Formula; Space group; System; experiment; Method; Remark; Result
Si–Te–Se glass (48 at.% Si, 20 at.% Te and 32 at.% Se); -; -; -; r2SCAN+rVV10; a learned potential made the glass; "density 3.551 g/cm³; Young's modulus 25.618 GPa; mean coordination 2.957; mean bond length 2.382 Å; formation energy -0.136 eV/atom"
cubic Hf3P4; I-43d; -; -; r2SCAN meta-GGA; -; net magnetic moment 0.00 μB per atom
Nb2O2(SO4)3; Pna21; interstitial Li, in the growth that favours it most; -; r2SCAN with HSE06 band edges; -; "formation energy with Fermi level at valence band top (charge +1) -2.62 eV; formation energy with Fermi level at valence band top (charge 0) 1.25 eV"
monoclinic Ag4Cu2La3; C2/m; -; -; r2SCAN meta-GGA; -; "colour CIELAB (L*) 81; colour CIELAB (a*) 3; colour CIELAB (b*) 12; colour CIELAB (C*) 12"
monoclinic ZrCu; Cm; -4.5% uniaxial strain parallel to [001]; -; GGA-PBEsol; -; "density of states within about 0.2 eV of the Fermi level 0.972 states/eV per atom; energy relative to the unstrained cell 2.328 meV/atom; uniaxial stress, positive in tension -1.686 GPa"
hexagonal Ni12Ti2P7; P-6; -; -; r2SCAN meta-GGA; -; "states at the Fermi level per eV per atom of its element (Ti 3d) 1.08; states at the Fermi level per eV per atom of its element (Ni 3d) 0.37; states at the Fermi level per eV per atom of its element (P 3p) 0.18"
orthorhombic SnRh2La2; Immm; -; -; r2SCAN meta-GGA; -; "mean Bader basin volume (La) 22.2 Å³; mean Bader basin volume (Rh) 23.4 Å³; mean Bader basin volume (Sn) 26.1 Å³"
tetragonal GaPtRhNi; I-4m2; -; -; r2SCAN meta-GGA; -; net magnetic moment 0.37 μB per atom
monoclinic Bi2O5P; C2/c; -; -; r2SCAN shifted to the HSE06 gap; -; "calculated onset above band gap 0.00 eV; onset of direct absorption at 10 per μm 2.47 eV; direct absorption at 589 nm 0.00 per μm; efficiency of an ideal solar cell 0.5 μm thick by direct absorption 14.6 %"
α-rhombohedral boron; -; -; B (amorphous): formation enthalpy = 0.9 kcal/mol (298 K, relative to crystalline beta boron); r2SCAN meta-GGA; -; formation energy 0.00 eV per atom
tetragonal Al2ZnGeN4; I-42m; silicon-on-aluminum substitution; -; r2SCAN with HSE06 band edges; -; "transition level above valence band (+1/0) 4.18 eV; transition level below conduction band (+1/0) 0.05 eV"
cubic IrLaRa2O6; Fm-3m; -; -; r2SCAN meta-GGA; -; net magnetic moment 0.20 μB per atom
orthorhombic Fe4ZrSc2Ge4; Immm; -; -; r2SCAN meta-GGA; -; "quadrupole coupling size (Zr) 8.90 MHz; highest NQR line (Zr) 2.39 MHz; field gradient Vzz (Fe) -4.89 ×10²¹ V/m²; field gradient's asymmetry (Fe) 0.48"
orthorhombic La6AsP4; Cmcm; -; -; r2SCAN+rVV10; -; "mean Bader basin volume (La) 25.0 Å³; mean Bader basin volume (As) 39.4 Å³; mean Bader basin volume (P) 32.2 Å³"
tetragonal Sc2Co2O7; I41/a; -; -; r2SCAN+U; -; formation energy -2.28 eV per atom
Hf6ReZn5; Cmmm; -; -; GGA-PBEsol; -; bulk modulus 138 GPa
cubic InAuCuY; F-43m; -; -; r2SCAN meta-GGA; -; "nearest neighbours (Cu–In) 2.94 Å; nearest neighbours (Y–Au) 2.94 Å; nearest neighbours (Y–Cu) 2.94 Å"
tetragonal V2InYO8; I-4m2; -; -; HSE06 hybrid DFT; -; calculated band gap 4.24 eV
Pu5Si3; I4/mcm; -; -; r2SCAN meta-GGA; -; "resistivity times mean free path along worst axis 65.4 ×10⁻¹⁶ Ω m²; spin polarisation of current -49 %"
Ca(N3)2; Fddd; O on N's site, site 32h at 0.03 0.31 1.0; -; DD-RSH-CAM; -; "transition level above valence band (+1/0) 2.82 eV; transition level below conduction band (+1/0) 3.73 eV; transition level above valence band (0/-1) 4.07 eV; transition level below conduction band (0/-1) 2.48 eV; transition level above valence band (-1/-2) 6.18 eV; transition level below conduction band (-1/-2) 0.36 eV"
hexagonal WCoN2; P63/mmc; -; -; r2SCAN meta-GGA; -; "density 11.65 g/cm³; cohesive energy 5.92 eV/atom; states at Fermi level 0.015 per eV per atom"
tetragonal OsNi3Pm2Ge4; P-4m2; -; -; r2SCAN meta-GGA; -; volume 16.7 Å³ per atom
tetragonal ScLaSi; P4/nmm; -; -; r2SCAN meta-GGA; -; "unscreened plasma energy of free electrons 2.35 eV; lowest plasmon 13.38 eV; sunlight absorbed by an opaque piece 54 %; daylight through a 10 nm film 23 %; width of hyperbolic range 0.00 eV; mean interband ε2 from 800 to 2500 nm 16"
orthorhombic calcium pyroantimonate (Ca2Sb2O7); Imma; holes; -; HSE06+SOC; -; "Seebeck coefficient at 600 K (doping 1e+18 per cm³) 758 μV/K; Seebeck coefficient at 600 K (doping 1e+19 per cm³) 559 μV/K; Seebeck coefficient at 600 K (doping 1e+20 per cm³) 362 μV/K; Seebeck coefficient at 600 K (doping 1e+21 per cm³) 172 μV/K"
tongbaite (chrome carbide); -; -; bulk modulus = 319 GPa (polycrystal, ultrasonic interferometry); vdW-DF3-opt2; -; bulk modulus 334 GPa
monoclinic MoYBa2O6; P21/c; -; -; r2SCAN+U; -; "energy above hull 0.0 meV/atom; density 6.19 g/cm³"
RbRhSe2; R3m; -; -; MS1; -; volume 24.4 Å³ per atom
SrNi2F8; C2; -; -; r2SCAN+U; -; "Curie temperature 25 K; mean field temperature 41 K; Curie Weiss temperature 41 K; magnon bandwidth 34 meV; spin wave stiffness 35 meV Å²; exchange stiffness 0.20 pJ/m"
monoclinic SnW2S3Se3; Cm; -; -; r2SCAN+D3(BJ); without LO-TO splitting; highest zone-center phonon frequency 382 cm⁻¹
monoclinic ZrS3 (001) covered by hexagonal PtSb (10-11); -; -; -; r2SCAN+rVV10; -; "shortest distance across 2.30 Å; interface dipole 0.17 eV"
graphite/1L HfS2 contact; -; -; -; r2SCAN+rVV10; -; "unrelaxed work of separation 0.305 J/m²; spacing 3.37 Å; work function of the contact 4.34 eV; change of vacuum level on adding the sheet 0.796 eV"
rhombohedral Pu3Tl2LiO12; R-3m; -; -; r2SCAN meta-GGA; -; mean electron effective mass 2.80 electron masses